First-principles data

We ran r2SCAN on intermetallic LuYAu in Pnma, #62 and found that its cell volume per atom is 25 Å³/atom.
When calcium palladium hydride (Ca2PdH5) in I4mm, #107 is calculated with r2SCAN+rVV10, the magnetic moment per atom is 0.0 μB/atom.
We ran PET-OMAD-S (machine-learned potential) on rock-salt strontium sulfide (uniaxially strained by +2.4% along [111]) and found that its strain energy is 2.954 meV atom⁻¹ and its uniaxial stress (tension positive) is 1.539 GPa.
We ran optB86b-vdW on Ca3Cu2S2F4 in I4/mmm and found that its magnetic moment per atom is 0.0 μB/atom.
When scandium nickel tin telluride (Sc6NiSnTe) in P-6, #174 is calculated with PBE, the density is 4.83 g/cm^3, the E_compound − E_competing phases is 15 meV atom⁻¹, the E_coh per atom is 4.49 eV per atom and the total DOS at the Fermi energy is 1.41 per eV per atom.
When HgCd2Br6 in P-31m is calculated with r2SCAN+rVV10, the cell volume per atom is 29 Å³/atom.
We ran r2SCAN, averaged at 300 K on SrP2 in P21/c and found that its ⟨mh*⟩ is 0.89 mₑ.
We ran r2SCAN+rVV10 on Y2SiIBr in P3m1, #156 and found that its density is 4.49 g/cm^3, its E_compound − E_competing phases is 4 meV atom⁻¹ and its E_coh per atom is 4.76 eV per atom.
When beta-tin in I4_1/amd, #141 (+1.6% isotropic strain within the (001) plane) is calculated with PBEsol, the lowest zone-centre optic mode frequency (negative when imaginary) is 40.01 cm-1, the phonon resistivity ρph perpendicular to c at T = 300 K is 9.024 uOhm cm, the 300 K lattice-scattering resistivity along c is 12.94 uOhm cm, the electron-phonon mass enhancement parameter λ is 0.775 and the mean free path le of conduction electrons at 300 K is 8.778 nm. In experiments on unstrained Sn (I41/amd), the resistivity is 13.1 μΩ cm (single crystal, along c, at standard temperature) and the electron–phonon coupling constant is 0.7 (crystalline state). In experiments on unstrained Sn (tetragonal, I41/amd), the resistivity is 9.9 μΩ cm (single crystal, in the basal plane, 293 K).
When orthorhombic potassium thiocyanate is calculated with r2SCAN, the cell volume per atom is 21 Å³/atom. As measured, KSCN (Pbcm) has a volume of 20.93 Å³/atom (diffraction).
We ran r2SCAN+rVV10 on YFeO3 (yttrium orthoferrite) in Pnma, #62 and found that its density is 5.17 g/cm^3, its E_compound − E_competing phases is 41 meV atom⁻¹ and its E_coh per atom is 6.40 eV per atom. When it is measured, the density is 5.667 g/cm³ (perovskite, from unit-cell volume).
We ran r2SCAN on Li2Fe3Ni9SiP6 in P-6, #174 and found that its E_form is -0.6 eV per atom.
When hafnium tungsten nitride (HfWN) in P3m1, #156 (lattice parameters set to HfWC values) is calculated with r2SCAN, the phonon resistivity ρph perpendicular to c at T = 300 K is 39.27 uOhm cm, the 300 K lattice-scattering resistivity along c is 24.59 uOhm cm, the electron-phonon mass enhancement parameter λ is 0.733 and the mean free path le of conduction electrons at 300 K is 3.913 nm.
When U3P3S in R3c, #161 is calculated with PBE, the cell volume per atom is 20 Å³/atom.
When rubidium rhenium fluoride (RbReF5) in P4/mmm, #123 is calculated with r2SCAN+rVV10, the density is 4.73 g/cm^3, the E_compound − E_competing phases is 65 meV atom⁻¹ and the E_coh per atom is 4.46 eV per atom.
When VTaO4 in I-4m2 is calculated with MACE-MPA-0 (machine-learned potential), the lowest zone-centre optic mode frequency (negative when imaginary) is 64.30 cm-1.
When lanthanum yttrium aluminum oxide (La2YAl3O9) in P-3m1, #164 is calculated with r2SCAN+D3(BJ)-ATM, the lowest zone-centre optic mode frequency (negative when imaginary) is -164.1 cm-1.
We ran PBEsol with the coupling to phonons on L12 YbTl3 and found that its electronic specific heat coefficient γ is 9.05 mJ/(mol K²).
When 2H-SnS2 in P-3m1 (+1.6% biaxial strain in the (0001) plane) is calculated with PBE+D3(BJ), the bulk modulus K is 33 GPa. Experiment gives unstrained SnS2 (P-3m1) a bulk modulus of 27.9 GPa.
We ran r2SCAN on a neutral vacant Si site (site 1 of 3) in Sn2Ge3Si3 in P1, #1 (vs. pure elements, 32 atoms/cell) (remark: doubtful: it includes the strain energy of another functional's geometry) and found that its defect formation enthalpy ΔHf is 2.2 eV.
When Ba2PCl in R-3m is calculated with HSEsol, the calculated lowest direct bandgap is 1.76 eV, the density is 4.13 g/cm^3 and the E_compound − E_competing phases is -41 meV atom⁻¹. Experimentally, it has a density of 4.01 g/cm³ (anti-α-NaFeO2 type).
We ran AM05+U on silver niobium sulfide (Ag3NbS4) in P-43m, #215 and found that its lowest zone-centre optic mode frequency (negative when imaginary) is 52.66 cm-1.
We ran PBEsol on Zr2Cd in I4/mmm and found that its magnetic moment per atom is 0.0 μB/atom.
When potassium silver bromide (KAgBr2) in P4/mmm, #123 is calculated with PBEsol, the bulk modulus K is 28 GPa.
We ran r2SCAN on intermetallic IrCuAl2 in P4/mmm, #123 and found that its lowest zone-centre optic mode frequency (negative when imaginary) is 123.2 cm-1, its phonon resistivity ρph perpendicular to c at T = 300 K is 11.18 uOhm cm, its 300 K lattice-scattering resistivity along c is 9.192 uOhm cm, its electron-phonon mass enhancement parameter λ is 0.401 and its mean free path le of conduction electrons at 300 K is 19.10 nm.
We ran r2SCAN on intermetallic Mn2Os2Al in I4/mmm, #139 and found that its maximum magnetic moment on an individual atom is 3.26 μ_B, its net magnetization is 0.00 T, its unsigned degree of spin polarisation at EF is 0.0 % and its lowest energy among non-FM spin configurations, referenced to FM is -126.9 meV per magnetic atom.
We ran r2SCAN on AgBiP2Se6 in R-3, #148 and found that its cell volume per atom is 28 Å³/atom. In experiments on AgBiP2Se6 (R-3), the volume is 25.30 Å³/atom (293 K, diffraction).
We ran PBE on GePdSi in P4/nmm, #129 and found that its electronic density of states near the Fermi level (within about 0.2 eV) is 0.478 states/eV per atom.
We ran LDA on 4H-silver in P6_3/mmc, #194 (-1.5% isotropic strain within the (0001) plane) (remark: doubtful) and found that its strain energy is 6.184 meV atom⁻¹.
When intermetallic OsInGa2 in P-42_1m, #113 is calculated with r2SCAN, the density is 9.49 g/cm^3, the E_compound − E_competing phases is -2 meV atom⁻¹ and the E_coh per atom is 4.27 eV per atom.
We ran the Wannier-Mott model (on r2SCAN's masses and permittivity) on CuReO3F2 in P2_1/m, #11 and found that its effective Bohr radius of the Mott-Wannier exciton is 7.1 Å and its Wannier-Mott exciton binding energy is 0.117 eV.
We ran HSE06 on Na2PdCl4 (sodium tetrachloropalladate) in P4/mmm, #123 and found that its calculated lowest direct bandgap is 2.82 eV.